{"formula": "CaMnNiAs2", "sg": "I-4m2, #119", "xc": "DFT (r2SCAN)", "elastic stiffness constant C11 [GPa]": 135, "elastic stiffness constant C12 [GPa]": 38.3, "elastic stiffness constant C13 [GPa]": 49.8, "elastic stiffness constant C33 [GPa]": 50.4, "elastic stiffness constant C44 [GPa]": 21.7, "elastic stiffness constant C66 [GPa]": 30.6}
{"formula": "Sc10As3Se3", "sg": "P-62m", "case": "neutral Se vacancy, 32-atom cell, from the pure elements", "xc": "DFT (PBEsol)", "E_form [eV]": 4.47}
{"formula": "ScAuSn", "sg": "P-62m", "xc": "OFR2", "V/N [Å³ per atom]": 20.7, "experimental value": "ScAuSn (F-43m): volume 22.04 Å³/atom (diffraction)"}
{"formula": "CaLa2Y", "sg": "R-3m", "xc": "DFT (r2SCAN)", "elastic stiffness constant C11 [GPa]": 49.3, "elastic stiffness constant C12 [GPa]": 15.4, "elastic stiffness constant C13 [GPa]": 7.7, "elastic stiffness constant C33 [GPa]": 54.7, "elastic stiffness constant C44 [GPa]": 14.6, "elastic stiffness constant C14 [GPa]": 9.2}
{"formula": "Fe2Al3", "sg": "I4/mmm", "xc": "MACE-MPA-0 (machine-learned potential)", "lowest q = 0 optical phonon frequency ν_opt (minus sign if imaginary) [1/cm]": 170.1}
{"formula": "RbSnInBr6", "sg": "P312, #149", "xc": "DFT (r2SCAN)", "c44 [GPa]": 5.63, "Γ-point frequency of the computational cell's topmost phonon branch [1/cm]": 177.0, "Poisson's ratio (Voigt–Reuss–Hill average)": 0.373, "polycrystalline P-wave velocity [km/s]": 2.075, "aggregate shear-wave velocity VS [km/s]": 0.935, "θD from the mean sound velocity [K]": 92.38}
{"formula": "SrNi12B6", "sg": "R-3m, #166", "xc": "DFT (r2SCAN)", "real permittivity ε′ at 633 nm": -6.0, "imaginary part of the dielectric function at 633 nm": 19}
{"formula": "ZnIn2SnSb4(100) surface", "sg": "I-42m, #121", "case": "16.0 Å thick", "xc": "DFT (PBEsol)", "CBM depth below vacuum [eV]": 4.52}
{"formula": "CuPbF6", "sg": "P-3, #147", "xc": "DFT (PBEsol)", "remark": "doubtful", "electronic density of states near the Fermi level (within about 0.4 eV) [states/eV per atom]": 0.212, "spin polarisation in the vicinity of the Fermi level [%]": -46.58, "largest atomic spin magnetic moment [Bohr magnetons]": 0.662}
{"formula": "Sc2PdZn", "sg": "Fm-3m", "xc": "DFT (r2SCAN)", "elastic stiffness constant C11 [GPa]": 142, "elastic stiffness constant C12 [GPa]": 80.5, "elastic stiffness constant C44 [GPa]": 52.2}
{"formula": "Dy2ZnS4", "sg": "Pnma", "case": "F on S's site, site 4c at 0.07 0.25 0.74, in the growth that favours it most", "xc": "r²SCAN with HSE06 band edges", "E_form (EF at midgap) [eV]": 0.80}
{"formula": "Ta2Co", "sg": "I4/mcm", "xc": "vdW-DF-cx", "lowest q = 0 optical phonon frequency ν_opt (minus sign if imaginary) [1/cm]": 101.2}
{"formula": "UBr2Cl2", "sg": "C2/m, #12", "xc": "r²SCAN+rVV10", "closest U–Br contact distance [Å]": 2.65, "closest U–Cl contact distance [Å]": 2.72}
{"formula": "Mo0.5W0.5S2/MoTe2 van der Waals heterostructure", "xc": "HSE06 with r²SCAN's spin-orbit shift", "calculated band gap Eg of the bottom layer [eV]": 1.37, "calculated band gap Eg of the top layer [eV]": 2.05}
{"formula": "La4Bi2N", "sg": "P21/m", "xc": "r²SCAN+rVV10", "net spin moment μS from a spin-orbit calculation [μB per formula unit]": 0.48}
{"formula": "MgMnGe2O6", "sg": "R3, #146", "xc": "r²SCAN+U", "V/N [Å³ per atom]": 10.1}
{"formula": "ordered Ba1.5Ca0.5Zn", "sg": "P4mm, #99", "xc": "DFT (r2SCAN)", "Ca quadrupolar asymmetry parameter ηQ": 0.00}
{"formula": "Tl3Y3TiS8", "sg": "R-3m, #166", "xc": "r²SCAN+rVV10", "energy above hull (E_hull) [meV per atom]": 40, "cohesive energy per atom [eV per atom]": 4.96, "theoretical density [g cm⁻³]": 5.04, "E_form (SOC) [eV per atom]": -1.621}
{"formula": "CuTiPSe5", "sg": "P-1", "case": "Ti vacancy, site 2i at 0.23 0.5 0.5", "xc": "r²SCAN+rVV10 with HSE06 band edges", "remark": "further charges may be stable", "ZPL position for electron capture by a center of charge -1 [eV]": 0.54, "relaxation energy for electron capture in charge state -1 [eV]": 0.16, "avg. phonon energy (e⁻ capture at q = -1) [meV]": 32, "Huang–Rhys factor S (lower bound, electron capture, q = -1)": 5.1, "classical barrier height Eb for radiationless electron capture at defect charge -1 [eV]": 0.22, "luminescence band maximum for radiative capture of an electron by the defect with charge -1 [eV]": 0.38}
{"formula": "C12H17NO4S", "sg": "P2_1, #4", "xc": "r²SCAN+rVV10", "bulk modulus divided by modulus of rigidity": 2.29, "vl [km/s]": 3.60, "transverse elastic wave velocity vt [km/s]": 1.89, "average elastic wave velocity vm [km/s]": 2.12, "Debye temperature [K]": 303, "amorphous limit of the lattice thermal conductivity [W/(m·K)]": 0.95}
{"formula": "SrMgGa2Al", "sg": "I-4m2, #119", "xc": "DFT (r2SCAN)", "remark": "metallic, and in good metals electrons carry most of the heat", "κel at 300 K from the Wiedemann–Franz relation [W/(m·K)]": 52, "bulk modulus divided by modulus of rigidity": 1.18, "vl [km/s]": 5.26, "transverse elastic wave velocity vt [km/s]": 3.32, "average elastic wave velocity vm [km/s]": 3.65, "Debye temperature [K]": 387, "amorphous limit of the lattice thermal conductivity [W/(m·K)]": 0.84}
{"formula": "Ba2Ag3Ge", "sg": "Pmm2, #25", "xc": "DFT (r2SCAN)", "ε2 at 3 eV excluding the intraband (Drude) term": 5.7, "ε2 at 5 eV excluding the intraband (Drude) term": 4.3}
{"formula": "IrAl3", "sg": "P63/mmc", "xc": "DFT (r2SCAN)", "shear modulus G [GPa]": 63.5, "modulus of elasticity [GPa]": 169, "transverse contraction ratio": 0.33, "theoretical density [g cm⁻³]": 7.42, "bulk modulus under hydrostatic loading [GPa]": 165, "universal anisotropy index A^U": 1.6}
{"formula": "LaZn2Ga2", "sg": "I4/mmm, #139", "xc": "DFT (r2SCAN)", "450 nm reflectance [%]": 57, "550 nm reflectance [%]": 57, "633 nm reflectance [%]": 60, "650 nm reflectance [%]": 60}
{"formula": "Mn6BGe2", "sg": "P-62m, #189", "case": "+1.5% [11-20] uniaxial strain, lateral dimensions fixed", "xc": "PBEsol+DMFT", "maximum PM-phase persistent d-shell moment [Bohr magnetons]": 2.960, "maximum equal-time d-shell moment [Bohr magnetons]": 3.259}
{"formula": "FeNi14Ge", "sg": "Amm2, #38", "xc": "r²SCAN + SOC", "total spin magnetisation (μ₀M_spin) [T]": 0.83}
{"formula": "FeSbO2F2", "sg": "C2/c, #15", "xc": "r²SCAN+U and PBEsol+U", "position of the strongest infrared absorption band [1/cm]": 307, "IR intensity of the most intense mode [km/mol]": 1220, "total infrared absorption intensity [km/mol]": 4912, "max. polar LO freq. [1/cm]": 689}
{"formula": "RbLi3Zn4F12", "sg": "Im-3, #204", "xc": "r²SCAN shifted to the HSE06 gap", "n∞": 1.48, "high-frequency relative permittivity": 2.20, "refractive index n (λ = 589 nm)": 1.49, "Abbe number": 94, "lowest photon energy with direct absorption coefficient α_dir ≥ 1 μm⁻¹ [eV]": 8.20, "calculated offset of the absorption onset above the band gap [eV]": 1.48}
{"formula": "BaCuAl2", "sg": "R-3m, #166", "xc": "DFT (r2SCAN)", "partial DOS of Ba 5d states at EF per eV and Ba atom": 0.71, "partial DOS of Cu 3d states at EF per eV and Cu atom": 0.076, "partial DOS of Al 3p states at EF per eV and Al atom": 0.40}
{"formula": "Ge2B2O5", "sg": "P1, #1", "xc": "DFT (r2SCAN)", "enthalpy of formation [eV per atom]": -1.92}
{"formula": "Sr2Ag2Al3", "sg": "C2/m, #12", "xc": "DFT (r2SCAN)", "elastic stiffness constant C46 [GPa]": 1.4}
{"formula": "orthorhombic potassium thioantimonate", "xc": "r²SCAN+rVV10 and r²SCAN", "average ħω_LO [meV]": 25}